Task: estimate the r²SCAN+rVV10 shifted to the HSE06 gap result for tetragonal BiBaK2H (P4/mmm, no. 123).
Answer: calculated excess of the optical onset over the energy gap 0.16 eV, E_onset (direct absorption, α = 10/μm) 1.83 eV, direct absorption coefficient at 589 nm 14 per μm and maximum theoretical PV efficiency for a 0.5-micrometer-thick absorber (direct absorption only) 26.8 %

Q: What does HSE06 give for the (001) surface of MgHgZn2Se4 (I-42m) (ending in half a plane of Zn over 2 Se, from the bulk band edges)?
A: The valence band maximum below the vacuum level is 6.07 eV.

Task: estimate the HSE06 result for orthorhombic palladium disulfide.
Answer: calculated band-gap energy 0.86 eV
Measurements on it find a band gap of 0.8 eV (powder, upper end of quoted experimental range 0.7-0.8 eV).

Q: What does r2SCAN give for orthorhombic monostrontium ruthenate (Cmmm, no. 65)?
A: The formation energy is -1.96 eV per atom.

Task: estimate the HSE06 result for trigonal PdMg2F6 (P-31m, no. 162).
Answer: calculated minimum direct band gap 4.51 eV

Q: What does HSE06 give for Tl2GeOS2 (P-1)?
A: The calculated band-gap energy is 2.77 eV.

Q: What does r2SCAN give for tetragonal Pt12Mg3Sb (P4/mmm, no. 123)?
A: The minimum over directions of the r2SCAN phonon-limited resistivity ρ at 300 K is 27.03 μΩ cm.

Q: What does r²SCANh give for PbMg2SeTe2 (Cm) (on the lattice of PbCd2SeTe2)?
A: The calculated smallest valence-to-conduction band gap at the same k-point is 2.729 eV.

Task: estimate the r²SCAN+U result for GeMoO4 (I41md).
Answer: energy above the hull (EAH) 32 meV/atom and density 6.16 g/cm3

Task: estimate the r2SCAN result for tetragonal BaCu4TiO17P4 (P4212, no. 90).
Answer: total magnetic moment per atom 0.00 μ_B/atom

Q: What does HSE06 give for a H dopant on an O site (H(O)) in non-crystalline ZrO2 (averaged over sites) (remark: this method failed its lab check; a learned potential made the glass; only 3 of 6 sites gave a value)?
A: The effective U for charge state 0 is -0.01 eV.

Task: estimate the PBEsol result for fct PtCo (uniaxial [110] strain of +1.2%).
Answer: lowest zone-center optical phonon frequency (negative if imaginary) 155.3 cm^-1

Task: estimate the r2SCAN result for orthorhombic GaNb5 (Cmmm, no. 65).
Answer: bulk elastic modulus 171 GPa

Q: What does HSE06 give for monoclinic Cd7Cu16PbSi8S32 (Cm, no. 8)?
A: The calculated band-gap energy is 2.44 eV.

Q: What does PBEsol, with the gap widened to HSE06's give for 1T-platinum disulphide?
A: The ion-clamped dielectric constant (Eg increased to the HSE06 value) is 13.8 and the total (electronic + ionic) dielectric constant with the gap shifted to that of HSE06 is 14.9.

Q: What does r2SCAN give for rhombohedral Cu3Li2KAs2 (R-3m, no. 166)?
A: The main component Vzz of the EFG tensor at As is 1.53 ×10²¹ V/m², the asymmetry parameter of the electric field gradient at As is 0.00, the magnitude of CQ(As) is 11.5 MHz and the As NQR frequency ν_NQR (highest line) is 5.74 MHz.